Calculated properties

Q: What does r2SCAN+rVV10 give for tetragonal AuInI4 (gold indium iodide) (#82)?
A: The CBM effective mass is 0.40 m₀.

Task: estimate the r2SCAN+SOC result for trigonal Ta2V4C3 (tantalum vanadium carbide) (#156).
Answer: near-Fermi-level density of states (DOS, window half-width ≈ 0.2 eV) 0.346 states/eV per atom

Task: estimate the r2SCAN+SOC result for rhombohedral La6CrO12 (lanthanum chromium oxide) (#148) (remark: The undoped crystal's own electrons and holes change the coefficient by 10 μV/K or more up to 10¹⁹ per cm³ at 900 K, and the second set's often at heavier doping and lower temperature too. Those values hang on the gap, and on giving electrons and holes the same relaxation time. r2SCAN usually makes a gap too narrow. HSE06 gives these bands a gap of 2.03 eV; The holes are so heavy that they may hop rather than move in bands, which the calculation assumes).
Answer: undoped electrical conductivity over relaxation time at 600 K 0.00020 ×10¹⁸ per Ω m s and undoped electrical conductivity over relaxation time at 900 K 0.0090 ×10¹⁸ per Ω m s

Q: What does HSE06 give for monoclinic Be7Mn2O11 (beryllium manganese oxide) (#4)?
A: The heat of formation is -2.4 eV atom⁻¹.

Task: estimate the PBEsol result for trigonal Ni3Ga2Ge (nickel gallium germanide) (#164).
Answer: elastic constant C33 251.7 GPa, elastic constant C44 33.52 GPa, orientationally averaged unscreened plasma frequency 6.073 eV, in-plane Drude plasma frequency 6.299 eV, direction-averaged ρλ 9.418 10⁻¹⁶ Ω m² and ab-plane ρ × λ 8.831 10⁻¹⁶ Ω m²

Q: What does r2SCAN+rVV10 give for orthorhombic Ba2PmInS5 (barium promethium indium sulfide) (#36)?
A: The heat of formation is -2.0 eV atom⁻¹.

Q: What does r2SCAN give for rhombohedral Hf2ZrN2 (hafnium zirconium nitride) (#166)?
A: The Zr NQCC (absolute value) is 4.22 MHz, the position of the highest-frequency peak in the zirconium NQR spectrum is 1.26 MHz, the electric field gradient V_zz at N is -0.37 ×10²¹ V/m², the asymmetry parameter of the electric field gradient at N is 0.00, the N NQCC (absolute value) is 0.181 MHz and the position of the highest-frequency peak in the nitrogen NQR spectrum is 0.136 MHz.

Q: What does r2SCAN+rVV10 give for orthorhombic LiBaHoTe3 (lithium barium holmium telluride) (#63)?
A: The Ba NQCC (absolute value) is 12.3 MHz and the position of the highest-frequency peak in the barium NQR spectrum is 6.24 MHz.

Q: What does r2SCAN give for monoclinic Ca4NiPt intermetallic (#15)?
A: The total magnetic moment per atom is 0.0 μB per atom.

Task: estimate the a calculation of effective masses (r2SCAN on HSE06's structure, without spin-orbit coupling) result for ZrNbO4F (Pmma).
Answer: splitting between the top two valence bands at the VBM 0.61 eV

Task: estimate the r2SCAN+rVV10 result for orthorhombic AgBiSnS4 (silver bismuth tin sulfide) (#74).
Answer: G-modulus 17.5 GPa, Young's modulus E 48.0 GPa, Poisson ratio 0.37, mass density 5.52 g/cm^3, bulk modulus of elasticity 63.4 GPa and universal anisotropy factor A_U 1.1

Q: What does r2SCAN give for trigonal Co2Cu7Sn3 intermetallic (#156)?
A: The near-Fermi-level density of states (DOS, window half-width ≈ 0.4 eV) is 0.371 states/eV per atom, the spin polarisation in the vicinity of the Fermi level is -33.77 % and the maximum local spin moment is 1.406 μB.

Task: estimate the r2SCAN result for monoclinic NdGaGe2O7 (#14) (remark: 4f levels left out).
Answer: ΔE_hull 0.0 meV per atom and mass density 5.71 g/cm^3

Q: What does r2SCAN give for orthorhombic Ba3CuGa4 intermetallic (#59)?
A: The absorption cross section per unit volume of a small sphere in water from 400 to 700 nm is 18 μm²/μm³ and the absorption cross section per unit volume of a small sphere in water from 700 to 1350 nm is 5.5 μm²/μm³.

Task: estimate the PBEsol+SOC result for tetragonal WFe2Ni5 intermetallic (#139).
Answer: total magnetic moment per atom 0.7 μB per atom

Q: What does r2SCAN give for the 99Ru nuclear gamma resonance (NGR) spectrum of tetragonal LaRuIrP2 (lanthanum ruthenium iridium phosphide) (#119)?
A: The Ru isomer shift relative to Ru metal is -0.45 mm/s, the Ru quadrupole coupling constant is 0.04 mm/s, the electric field gradient V_zz at Ru is 0.48 ×10²¹ V/m² and the asymmetry parameter of the electric field gradient at Ru is 0.00.

Q: What does r2SCAN give for trigonal Zn7Ga2 intermetallic (#162)?
A: The unscreened plasma energy of the conduction electrons is 9.74 eV, the smallest principal Drude plasma energy ħω_p is 8.53 eV, the lowest bulk plasmon energy is 12.79 eV, the LSPR quality factor −ε′/ε″ (λ = 633 nm) is 2.9, the solar absorptance of an opaque sample is 11 % and the daylight transmittance of a 10 nm film is 17 %.

Task: estimate the r2SCAN result for a neutral K vacancy in KB2TaO6 (Pmn21) (40-atom cell, from the pure elements).
Answer: energy of formation 5.5 eV

Q: What does r2SCAN give for HoPt3 (Pm-3m)?
A: The cell volume per atom is 17 A^3/atom.
Measurements on HoPt3 (Pm-3m) find a volume of 16.71 Å³/atom (diffraction).

Q: What does r2SCAN+rVV10 give for ZnTe(111)B on top of rhombohedral Al2O3(0001), coincidence cell 2?
A: The W_sep is 1.08 J/m^2, the shortest interatomic distance across the interface is 1.99 Å and the interfacial dipole is 0.570 eV.

Task: estimate the r2SCAN result for tetragonal Pd7GaAs2 (palladium gallium arsenide) (#139).
Answer: resistivity–mean free path product along the worst axis 18.7 ×10⁻¹⁶ Ω m²

Task: estimate the r2SCAN+U result for 1:2 ordered perovskite Ba3CoTa2O9.
Answer: bulk modulus B_0 152 GPa

Q: What does r2SCAN give for BaLa8Co4 (I4/m)?
A: The heat of formation is 0.0 eV atom⁻¹.

Task: estimate the LDA result for Cu2Ag2Al3 (P1).
Answer: cell volume per atom 14 A^3/atom